At the r2SCAN+rVV10, against HSE06's band edges level, a hydrogen interstitial defect in InSeS (space group No. 14) shows a depth of the deepest CTL from the closest band edge of 0.95 eV, a donor transition level below the conduction band minimum of 1.17 eV, an acceptor ionization energy of 0.95 eV and a formation energy of interstitial H⁺ with the Fermi level at the valence band maximum of -0.10 eV.
Experiment gives PbV2O6 (Pnma) a band gap of 2.6 eV. At the r2SCAN+rVV10 level, PbV2O6 (space group C2/m) shows a calculated minimum direct band gap with spin-orbit coupling of 2.34 eV.
At the HSE level, Y2VO5 (space group No. 62) shows a formation energy per atom of -3.39 eV atom⁻¹.
At the r²SCAN level, iridium disulfide (space group No. 12) shows a second-order elastic constant C44 of 72.4 GPa, a second-order elastic constant C55 of 89.3 GPa, a second-order elastic constant C66 of 76.4 GPa, a second-order elastic constant C15 of 13.7 GPa, a second-order elastic constant C25 of -2.3 GPa and a second-order elastic constant C35 of 31.5 GPa.
At the r²SCAN level, LaAu2GaAl4 (space group No. 129) shows an unscreened intraband plasma energy of 4.68 eV, a smallest principal Drude plasma energy ħω_p of 2.92 eV, a lowest plasmon energy of 13.75 eV, a solar absorptivity of the opaque material of 42 %, a luminous transmittance of a 10 nm thick film of 26 % and a hyperbolic bandwidth of 0.00 eV.
According to HISS+SOC, Ba4SeTe3 (space group Pmmm) (at 1.5 GPa) has a calculated lowest direct band-gap energy E_dir of 2.232 eV.
According to r²SCAN, Sc2CoPdC (space group P4/mmm) has a Sc 3d orbital occupancy per atom of 1.8, an occupied Sc 3d band center relative to the Fermi level of -2.44 eV, a Co 3d orbital occupancy per atom of 7.7, an occupied Co 3d band center relative to the Fermi level of -2.44 eV, a Pd 4d orbital occupancy per atom of 9.3 and an occupied Pd 4d band center relative to the Fermi level of -3.17 eV.
According to r2SCAN+rVV10, PbWO4(101) (scheelite structure) with a Cu(001) overlayer has a metal–substrate distance of 2.11 Å.
At the r²SCAN level, CuPt-type In0.5Ga0.5P shows a maximum directional lattice thermal conductivity at room temperature from the Boltzmann transport equation with r2SCAN of 45.74 W/(m K).
As measured, CuNb3O8 (P21/c) has a band gap of 1.3 eV (300 K). At the PBE0 level, CuNb3O8 (space group P21/c) (on the r2SCAN structure) shows a calculated band-gap energy of 2.50 eV.
According to r²SCAN, sodium cadmium phosphate (space group No. 62) (at 300 K) has a κ_ph of 2.7 W/(m K), a monoisotopic lattice thermal conductivity of 2.8 W/(m K), a lattice thermal conductivity at a grain size of 100 nm of 2.1 W/(m K), a lattice component of thermal diffusivity of 1.2 mm²/s, a heat capacity at constant volume (C_v) of 2.33 MJ/(m³ K) and a heat-capacity-weighted mean anharmonic linewidth relative to frequency (%) of 3.4.
According to r²SCAN, the (11-20) surface of Ru2Ir2CuAl3 (space group No. 166) (10.5 Å film) has a nearest-neighbor distance averaged over all atoms of 2.540 Å, a film thickness measured between the outermost atomic centers of 8.506 Å and a minimum atomic pair distance r_min of 2.517 Å.
At the r2SCAN+rVV10 level, the (010) surface of Mg3Se2S (space group No. 9) (Mg2SeS-terminated, with Mg2SeS beneath, from the bulk band edges) shows a surface electron affinity (EA) of 3.13 eV.
At the SCAN+rVV10 level, Ga3Al2P2Sb3 (space group R3m) shows a calculated band-gap energy of 0.35 eV.
According to r²SCAN, KBC4N4 (space group I41/a) has an average net Bader charge per K atom of 0.91 e, an average net Bader charge per B atom of 2.13 e, an average net Bader charge per C atom of 0.59 e and an average net Bader charge per N atom of -1.35 e.
At the r²SCAN level, the (110) surface of ScAg4 (space group No. 87) (9.2 Å film) shows a density of states within about 0.2 eV of the Fermi energy of 0.554 states/eV per atom.
At the r2SCAN+U level, MnFeTi(PO4)3 (space group No. 161) (remark: without LO-TO splitting) shows a highest phonon wavenumber at q = 0 (without LO–TO splitting) of 1233 cm⁻¹.
At the PET-OMat-S (machine-learned potential) level, Y6PdPtZn4 (space group No. 47) (2 + 2 superlattice) shows a volume of 22.4 A^3/atom.
According to r²SCAN, ordered ZnSe0.8S0.2 (space group No. 160) has a NLO coefficient d_powder of 16.5 pm/V, a max. d_SHG (all polarizations parallel) of 23.4 pm/V and a nonlinear optical Miller delta δ_M of 0.117 pm/V.
According to r²SCAN, Ti3Ni4As4 (space group No. 6) has a compression modulus of 152 GPa.
At the r²SCAN level, Ca2MnN3 (space group No. 15) shows a vibrational Helmholtz free energy at 50 K of 65 meV/atom, a vibrational Helmholtz free energy at 100 K of 64 meV/atom, a vibrational Helmholtz free energy at 200 K of 55 meV/atom, a vibrational Helmholtz free energy at 298 K of 38 meV/atom, a vibrational Helmholtz free energy at 600 K of -50 meV/atom and a vibrational Helmholtz free energy at 1000 K of -223 meV/atom.
According to r2SCAN+rVV10, cubic HgF2(111) on hexagonal ScAl3C3(0001) has a work of separation W_sep of 3.36 J m-2 and a shortest film–substrate distance of 2.02 Å.
According to r2SCAN+rVV10, Cs3Pm2TmTe6 (space group No. 12) has an electron effective mass along b of 0.41 m_e, an electron effective mass along [100] of 0.42 m_e and a m_e* (⊥ ab) of 0.62 m_e.
According to HSE, BiNiIn2O6 (space group R3) has a largest sphere-integrated Ni moment magnitude of 1.69 Bohr magnetons, a largest sphere-integrated O moment magnitude of 0.14 Bohr magnetons and a largest sphere-integrated Bi moment magnitude of 0.11 Bohr magnetons.
At the HSE level, titanium substituting for barium in barium disilicide (space group No. 212) (1 in 8) shows a substitutional energy of 2.05 eV.
According to r2SCAN with HSE06 band edges, antisite antimony on the yttrium sublattice in YMo2SbO9 (space group No. 15) (site 4e at 0 0.67 0.25, in the growth that favours it most) (remark: further charges may be stable) has a ΔH_f (E_F = E_VBM + E_g/2) of 0.74 eV.
According to HSE, PbCdGe2Cl8 (space group No. 2) has a calculated E_g (direct) of 3.92 eV, a calculated band gap including spin-orbit coupling of 3.64 eV and a calculated minimum direct band gap with spin-orbit coupling of 3.73 eV.
According to r2SCAN+rVV10, SrLaCuSeS2 (space group No. 63) (remark: elastically unstable) has a second-order elastic constant C44 of -7.6 GPa, a second-order elastic constant C55 of 31.7 GPa and a second-order elastic constant C66 of 37.8 GPa.
According to HSE, Ca5Co2Sc2O12 (space group No. 5) has a calculated band-gap energy of 3.12 eV.
According to r2SCAN+rVV10, Mg3BiSb (space group No. 156) has an in-plane electron effective mass m*_ab of 0.21 m_e and an electron m* (∥ c) of 0.18 m_e.
At the r2SCAN+rVV10 shifted to the HSE06 gap level, GeSi2As3 (space group C2/m) shows a n (λ = 589 nm, E at 23° to a) of 3.74, a refractive index along the b axis at 589 nm of 3.86 and a principal refractive index at 589 nm (axis inclined 38° to c) of 3.85.
According to r2SCAN+rVV10, silver bismuth telluride (space group No. 166) (remark: has imaginary modes) has a min. phonon freq. (imag. as negative) of -30 cm⁻¹.